{"compound": "C14H8S6", "space_group": "P2_1/c", "system": "at p = 4 GPa", "method": "PBEsol+D3(BJ)", "hole eff. mass (directional harmonic avg.) [mₑ]": 1.746}
{"compound": "NiCoRhO4", "space_group": "P4_122", "method": "r2SCAN+U", "Bader partial charge averaged over Ni sites [e]": 1.35, "Bader partial charge averaged over Co sites [e]": 1.42, "Bader partial charge averaged over Rh sites [e]": 1.55, "Bader partial charge averaged over O sites [e]": -1.08}
{"compound": "KRh(SeO4)2", "space_group": "R-3", "method": "DFT (r2SCAN)", "electron DOS effective mass [mₑ]": 12, "300 K effective density of conduction-band states N_C [cm^-3]": 9.8e+20, "energy separation to the next conduction band [eV]": 0.07, "effective mass of holes [mₑ]": 25, "m*_DOS,h [mₑ]": 31, "effective density of states at the valence band edge at 300 K [cm^-3]": 4.4e+21}
{"compound": "triclinic CaHPO4", "space_group": "P1", "system": "electron carriers", "method": "r2SCAN+SOC", "peak relaxation-time-normalized power factor at 300 K [×10¹⁰ W/(m K² s)]": 3.0, "peak relaxation-time-normalized power factor at 600 K [×10¹⁰ W/(m K² s)]": 8.3, "peak relaxation-time-normalized power factor at 900 K [×10¹⁰ W/(m K² s)]": 15}
{"compound": "Ta4Ni3Si2", "space_group": "P-62m", "method": "DFT (r2SCAN)", "E_form [eV/atom]": -0.3}
{"compound": "Ba2CuO3", "space_group": "Immm", "method": "DFT (r2SCAN)", "highest magnetic moment on any atom [Bohr magnetons]": 0.41, "magnetic polarization J [T]": 0.00, "magnetic energy difference ΔE = E_other − E_FM (lowest-energy other order) [meV per magnetic atom]": -51}
{"compound": "CoGa2O6", "space_group": "Pnnm", "system": "ferromagnetic configuration", "method": "BEEF-vdW", "electronic density of states near the Fermi level (within about 0.4 eV) [states/eV per atom]": 0.474, "DOS spin polarization near E_F [%]": -82.98, "largest local magnetic moment (spin contribution) [Bohr magnetons]": 1.061}
{"compound": "CaSe (100)/KHoS2 (10-14)", "method": "r2SCAN+rVV10 with HSE06 band edges", "remark": "4f levels left out", "valence-band offset (film minus the substrate) [eV]": 0.644, "conduction-band offset (film minus the substrate) [eV]": 0.311}
{"compound": "Hf6NiPt", "space_group": "Pm-3", "method": "PET-OMat-S (machine-learned potential)", "E_form [eV/atom]": -0.3}
{"compound": "PtSe2", "space_group": "R-3m", "method": "rev-vdW-DF2", "volume per atom [Å3/atom]": 23, "measured": "PtSe2 (P-3m1): volume 20.18 Å³/atom (diffraction)"}
{"compound": "HfNbS3Te", "space_group": "P3m1", "method": "vdW-DF-cx", "calculated band gap [eV]": 0.0}
{"compound": "(110) Sn2SiS4 surface", "space_group": "P2_1/c", "system": "top layer Sn, then S", "method": "r2SCAN+rVV10", "direction-averaged surface stress (tensile positive) [N/m]": 0.1}
{"compound": "monoclinic Ga2S3", "space_group": "Cc", "system": "(001) biaxial strain, ε = +1.2%", "method": "DFT (r2SCAN)", "remark": "without LO-TO splitting", "highest Γ-point phonon frequency [cm^-1]": 403, "measured": "unstrained Ga2S3 (Cc): highest zone-centre phonon 407 cm⁻¹ (powder, Raman scattering)"}
{"compound": "HfZr4S3Se7", "space_group": "P3m1", "method": "r2SCAN+D3(BJ)", "volume per atom [Å3/atom]": 25}
{"compound": "(21-30) Y2Ge surface", "space_group": "P-62m", "method": "DFT (r2SCAN)", "surface energy γ [J m⁻²]": 1.2}
{"compound": "CsK2AuO", "space_group": "P4/mmm", "method": "r2SCAN+rVV10 shifted to the HSE06 gap", "refractive index extrapolated to infinite wavelength": 2.03, "electronic dielectric constant": 4.14, "refractive index at 589 nm": 2.04, "birefringence in the long-wavelength limit": 0.033, "birefringence at 589 nm": 0.161, "photon energy hν at the 1 per micron onset of direct absorption [eV]": 1.19}
{"compound": "Sr2Rh2Si", "space_group": "C2/c", "method": "DFT (r2SCAN)", "principal EFG component V_zz at the Sr site [×10²¹ V/m²]": -9.42, "electric field gradient asymmetry η at the strontium nucleus": 0.90, "Sr quadrupolar coupling constant C_Q (absolute value) [MHz]": 69.5, "frequency of the uppermost Sr NQR line [MHz]": 10.8, "principal EFG component V_zz at the Rh site [×10²¹ V/m²]": -11.2, "electric field gradient asymmetry η at the rhodium nucleus": 0.39}
{"compound": "Sc11Nb3O24", "space_group": "P1", "system": "Nb interstitial (Nb_i)", "method": "hybrid DFT (HSE06)", "remark": "further charges may be stable", "(+2/+1) level relative to the valence band maximum [eV]": 4.11, "(+2/+1) level's depth below the conduction band minimum [eV]": 0.69}
{"compound": "Cu3VTe2S2", "space_group": "Cmm2", "system": "holes", "method": "r2SCAN+SOC", "remark": "The undoped crystal's own electrons and holes change the coefficient by 10 μV/K or more up to 10¹⁸ per cm³ at 600 K and up to 10¹⁹ at 900 K, and the second set's often at heavier doping and lower temperature too. Those values hang on the gap, and on giving electrons and holes the same relaxation time. r2SCAN usually makes a gap too narrow", "peak relaxation-time-normalized power factor at 300 K with S at least 100 μV K⁻¹ in absolute value [×10¹⁰ W/(m K² s)]": 2.8, "peak relaxation-time-normalized power factor at 600 K with S at least 100 μV K⁻¹ in absolute value [×10¹⁰ W/(m K² s)]": 20}
{"compound": "FeIn2Si", "space_group": "P6_3/mmc", "method": "DFT (r2SCAN)", "remark": "doubtful: it relaxed to a cell whose proportions differ from the given one's by over 8%", "electronic density of states near the Fermi level (within about 0.2 eV) [states/eV per atom]": 0.514, "DOS spin polarization near E_F [%]": -12.56, "C11 [GPa]": 68.79, "C12 [GPa]": 102.1, "C13 [GPa]": 33.98, "C33 [GPa]": 50.77}
{"compound": "KLaO2 (10-14) on top of MgIn2S4 (100)", "method": "r2SCAN+rVV10", "ideal work of separation (W_sep) [J m⁻²]": 0.606, "shortest interatomic distance across the interface [Å]": 2.00, "interface dipole [eV]": -1.54}
{"compound": "BaSbF", "space_group": "P21/m", "method": "DFT (r2SCAN)", "density [g/cm³]": 5.25, "energy of cohesion [eV/atom]": 4.30, "DOS at E_F [per eV per atom]": 0.083}
{"compound": "Pb4S3Te", "space_group": "C2/m", "system": "+1.5% [100] uniaxial strain", "method": "DFT (PBEsol)", "strain energy per atom [meV per atom]": 0.932, "longitudinal stress in uniaxial tension (+) or compression (−) [GPa]": 0.750}
{"compound": "BaMn(SO4)2", "space_group": "C2/m", "method": "r2SCAN+U", "energy separation to the next valence band of the same spin [eV]": 0.11}
{"compound": "BiMn3(BO3)4", "space_group": "C2", "system": "at 600 kelvin", "method": "r2SCAN+U", "wavenumber below which modes carry 50% of the heat in a polycrystal with 100 nm grains [cm^-1]": 96, "wavenumber below which modes carry 90% of the heat in a polycrystal with 100 nm grains [cm^-1]": 415}
{"compound": "Zr3RhPt2In2Al", "space_group": "Amm2", "method": "DFT (r2SCAN)", "principal EFG component V_zz at the Al site [×10²¹ V/m²]": 0.46, "electric field gradient asymmetry η at the aluminum nucleus": 0.51, "Al quadrupolar coupling constant C_Q (absolute value) [MHz]": 1.62, "frequency of the uppermost Al NQR line [MHz]": 0.465}
{"compound": "YInO3", "space_group": "Pna21", "method": "DFT (r2SCAN)", "lowest zone-center optical phonon frequency (negative if imaginary) [cm^-1]": 73.21, "average ε_∞": 4.229, "polarization-averaged long-wavelength refractive index": 2.056}
{"compound": "Ca2LaCu", "space_group": "P4mm", "system": "Ag-on-Cu substitution (AgCu), on 1 of 8 sublattice sites", "method": "WC", "electronic density of states near the Fermi level (within about 0.4 eV) [states/eV per atom]": 1.145}
{"compound": "C12H22N10O8", "space_group": "P-1", "method": "r2SCAN+rVV10 shifted to the HSE06 gap", "photon energy hν at the 1 per micron onset of direct absorption [eV]": 3.30, "calculated onset energy in excess of the band gap E_g [eV]": 0.33, "photon energy hν at the 10 per micron onset of direct absorption [eV]": 3.50, "linear absorption coefficient (direct transitions, 589 nm) [per μm]": 0.00, "ideal solar cell efficiency η (thickness L = 0.5 μm, direct absorption) [%]": 2.0}
{"compound": "YCo2In", "space_group": "P63/mmc", "method": "MACE-MPA-0 (machine-learned potential)", "C44 [GPa]": 41.56, "ν_H": 0.309, "polycrystalline longitudinal sound velocity [km/s]": 4.412, "v_t (polycrystal) [km/s]": 2.319, "Debye temperature from elastic wave velocities [K]": 295.2}
{"compound": "Ca2CuZn4Si3", "space_group": "P-4m2", "method": "DFT (r2SCAN)", "Cu quadrupolar coupling constant C_Q (absolute value) [MHz]": 9.33, "frequency of the uppermost Cu NQR line [MHz]": 4.67}
{"compound": "(111) RaAs8 surface", "space_group": "P-1", "method": "DFT (r2SCAN)", "surface energy γ [J m⁻²]": 0.5}